Experimental results

Q: What volume of the unit cell has been measured for Na3SbS4 (P-421c, 16 atoms per cell, 298 K, powder XRD)?
A: 374.9 Å³, or 23.43 Å³ per atom.